DFT results

| Formula | Space group | System | Theory | Remark | Result | lab value |
|---|---|---|---|---|---|---|
| LaSiBO$_{5}$ stillwellite | P3$_{1}$, No. 144 | holes | r²SCAN with spin–orbit coupling | - | Seebeck coefficient at 900 K (doping 1e+18 per cm³) 755 μV/K; Seebeck coefficient at 900 K (doping 1e+19 per cm³) 556 μV/K; Seebeck coefficient at 900 K (doping 1e+20 per cm³) 357 μV/K; Seebeck coefficient at 900 K (doping 1e+21 per cm³) 147 μV/K | - |
| Na3Pu2SbSe6 | C2/m | - | r²SCAN+rVV10 | - | magnetisation 0.37 T | - |
| AlIn$_{7}$ | Fm-3m, No. 225 | - | r2SCAN | - | reflectance (450 nm) 92 %; reflectance (550 nm) 92 %; reflectance (633 nm) 91 %; reflectance (650 nm) 91 % | - |
| Al$_{3}$Rh$_{2}$Mn | P4/mmm, No. 123 | +3% equibiaxial strain in (110) | MACE-MPA-0 (machine-learned potential) | without LO-TO splitting | highest zone-center phonon frequency 322 cm⁻¹ | - |
| Mg2Rh4Pt2B | I4/mmm | - | r2SCAN | - | states at Fermi level with spin-orbit coupling 0.71 per eV per atom; cohesive energy with spin-orbit coupling 5.04 eV/atom | - |
| Ba5Mg18Si13 | P-62m | (21-30) surface, ending in BaSi over BaMg | r2SCAN | - | work function 2.92 eV | - |
| PdPt$_{2}$Ge | Fmmm, No. 69 | - | HSE06 | - | theoretical band gap with spin-orbit coupling 0.00 eV | - |
| Co$_{5}$Te$_{4}$O$_{12}$Br$_{2}$ | C2/c, No. 15 | - | r²SCAN+U+rVV10 | - | energy above hull 0.0 meV/atom; density 5.39 g/cm³; formation energy with spin-orbit coupling -1.165 eV/atom | - |
| K$_{2}$CdC$_{2}$O$_{6}$ | R-3m, No. 166 | - | r2SCAN | - | distance to the next valence band 0.04 eV | - |
| MnW$_{2}$TaB$_{4}$ | Pmm2, No. 25 | - | r²SCAN with spin–orbit coupling | - | orbital moments (spins along a, Mn) 0.072 μB; orbital moments (spins along b, Mn) 0.091 μB | - |
| ZnSr$_{4}$O$_{5}$ | I4, No. 79 | - | LDA | - | mean electron effective mass 0.35 electron masses | - |
| Cu$_{4}$Zr$_{3}$Ge$_{6}$ | I4/mmm, No. 139 | - | r2SCAN | - | width of hyperbolic range 0.00 eV; mean interband ε2 from 800 to 2500 nm 40 | - |
| MgV2O4 | I41/a | at 600 K | r²SCAN+U | - | frequency below which heat is carried (50%) 92 cm-1; frequency below which heat is carried (90%) 206 cm-1 | - |
| RhNiFeTi | Pmmm, No. 47 | - | r²SCAN with spin–orbit coupling | - | spin magnetisation 0.62 T | - |
| ZnMgSe$_{2}$ | Pmn2$_{1}$, No. 31 | V$_{\mathrm{Zn}}$ | r²SCAN+rVV10 with HSE06 band edges | - | unpaired electrons (charge +2) 0.00; unpaired electrons (charge -1) 1; unpaired electrons (charge -2) 0.00 | - |
| Ba3CaGe2 | Ibam | - | r²SCAN with spin–orbit coupling | The undoped crystal's own electrons and holes change the coefficient by 10 μV/K or more up to 10¹⁸ per cm³ at 300 K, up to 10¹⁹ at 600 K and up to 10²⁰ at 900 K, and the second set's often at heavier doping and lower temperature too. Those values, of which some even have their sign reversed, hang on the gap, and on giving electrons and holes the same relaxation time. r2SCAN usually makes a gap too narrow. HSE06 gives these bands a gap of 0.33 eV | undoped Seebeck coefficient (a, 300 K) -157 μV/K; undoped Seebeck coefficient (a, 600 K) -58 μV/K; undoped Seebeck coefficient (a, 900 K) -28 μV/K; undoped Seebeck coefficient (b, 600 K) 48 μV/K | - |
| MnEu$_{2}$H$_{6}$ | Fm-3m, No. 225 | - | r2SCAN | - | quadrupole coupling size (Mn) 45.4 MHz; highest NQR line (Mn) 13.6 MHz; field gradient Vzz (H) 0.65 ×10²¹ V/m²; field gradient's asymmetry (H) 0.10; quadrupole coupling size (H) 0.045 MHz; highest NQR line (H) 0.035 MHz | - |
| SrAl2Si2O8 | C2/c | electrons | r²SCAN with spin–orbit coupling | - | Seebeck coefficient at 900 K (doping 1e+18 per cm³) -540 μV/K; Seebeck coefficient at 900 K (doping 1e+19 per cm³) -343 μV/K; Seebeck coefficient at 900 K (doping 1e+20 per cm³) -160 μV/K | - |
| SnAs3Te6 | P21/m | - | r²SCAN+rVV10 | metallic, and in good metals electrons carry most of the heat | bulk over shear modulus 2.02; longitudinal sound speed 2.59 km/s; transverse sound speed 1.41 km/s; mean sound speed 1.58 km/s; Debye temperature 150 K; minimum lattice thermal conductivity 0.31 W/(m K) | - |
| lutetium disilicate | P4$_{3}$2$_{1}$2, No. 96 | - | an estimate of Ce³⁺'s light (r²SCAN+U ΔSCF and a learned potential's force constants, scaled to measurement) | - | estimated energy of Ce³⁺'s 5d-4f emission 3.04 eV | - |
| Ba2Mg12Sn7 | P-3 | (11-20) surface, ending in half a plane of Ba2Sn over Mg | r2SCAN | - | theoretical gap at face 0.00 eV | - |
| Cc Ga2Se3(010) on Fd-3m Si(110) | - | - | r²SCAN+rVV10 | - | work of separation 1.77 J/m²; shortest distance across 2.38 Å; interface dipole -0.781 eV | - |
| SiO$_{2}$(100) (P4$_{1}$2$_{1}$2)/CuInS$_{2}$(101) | - | - | r²SCAN+rVV10 | - | shortest distance across 2.09 Å | - |
| Pt$_{3}$MnSb$_{8}$ | R-3, No. 148 | - | r2SCAN | - | shear modulus 55.2 GPa; Young's modulus 139 GPa; Poisson ratio 0.26; density 9.62 g/cm³; hydrostatic bulk modulus 96.5 GPa; universal anisotropy index 0.36 | - |
| KCsSb$_{2}$O$_{4}$ | C2, No. 5 | - | SevenNet-l3i5+D3(BJ) (machine-learned potential) | doubtful: it relaxed to a cell whose proportions differ from the given one's by over 8% | formation energy -1.57 eV per atom | - |
| Cu$_{4}$RhNi$_{4}$ | I4/mmm, No. 139 | - | r2SCAN | - | plasma frequency 5.44 eV; rms Fermi velocity 3.74 ×10⁵ m/s; resistivity times mean free path 7.86 ×10⁻¹⁶ Ω m²; lowest plasma frequency 5.37 eV; highest plasma frequency 5.59 eV; resistivity times mean free path along best axis 7.03 ×10⁻¹⁶ Ω m² | - |
| HfSc$_{4}$N$_{4}$ | R-3m, No. 166 | - | r2SCAN | - | phonon energy below which half of the resistivity at 77 K lies 24 meV | - |
| Cu$_{2}$PbO$_{2}$ | I4$_{1}$/amd, No. 141 | - | MACE-MPA-0 (machine-learned potential) | - | volume 15.4 Å³ per atom | Cu2PbO2 (C2/c): volume 15.08 Å³/atom (diffraction) |
| AlGaNi$_{2}$S$_{5}$ | R3m, No. 160 | - | r²SCAN+rVV10 | - | net magnetic moment 0.03 μB per atom | - |
| PtTh$_{2}$P$_{2}$ | P6$_{3}$/mmc, No. 194 | - | r2SCAN | - | formation energy -1.62 eV per atom | - |
| ZrSc$_{2}$N$_{2}$ | R-3m, No. 166 | - | HSE06 | - | sizes of the largest moments within atomic spheres (Sc) 0.11 μB | - |
| Fe$_{2}$Y$_{2}$B$_{2}$C | C2/m, No. 12 | - | r2SCAN | - | volume 13.3 Å³ per atom | - |